1. Mg6CuGa (Amm2), +0.75% shear strain between [100] and [010]: LDA calculated E_gap 0.00 eV
2. ordered GaTe0.5Se0.5 (Pm): HISS+SOC calculated E_gap 1.16 eV; vs experiment: GaTe0.5Se0.5 (alloy, monoclinic, C2/m): band gap 1.8 eV (nanostructure, photoluminescence)
3. VMn4Al3 (P4/mmm): r2SCAN calculated E_gap 0.00 eV
4. Pb6Zn4Se2TeS7 (Pm): B3LYP calculated E_gap 1.81 eV
5. C28H12F4N4O2S2 (P-1): HSE06 calculated E_gap 0.75 eV
6. ordered MgSi0.25Ge0.75P0.5As1.5 (P1), +1.5% uniaxial strain along [001]: HSEsol calculated E_gap 1.75 eV
7. cesium hexafluorotitanate(IV) (P-3m1): HSE06 calculated E_gap 7.21 eV
8. Rb2Sc2ZrTe6 (C2/m): HSE06 calculated E_gap 1.02 eV
9. NbF4 (I4/mmm): GW (G0W0@r2SCAN) calculated E_gap 3.21 eV
10. Cr3Co (Pm-3n), +1.6% uniaxial strain along [001]: LDA calculated E_gap 0.00 eV
11. CdZn3Se3Te (Cm), +3% uniaxial strain along [001], other dimensions held: HSE06 calculated E_gap 1.16 eV
12. C20H10N2 (P-1): DD-RSH-CAM calculated E_gap 2.23 eV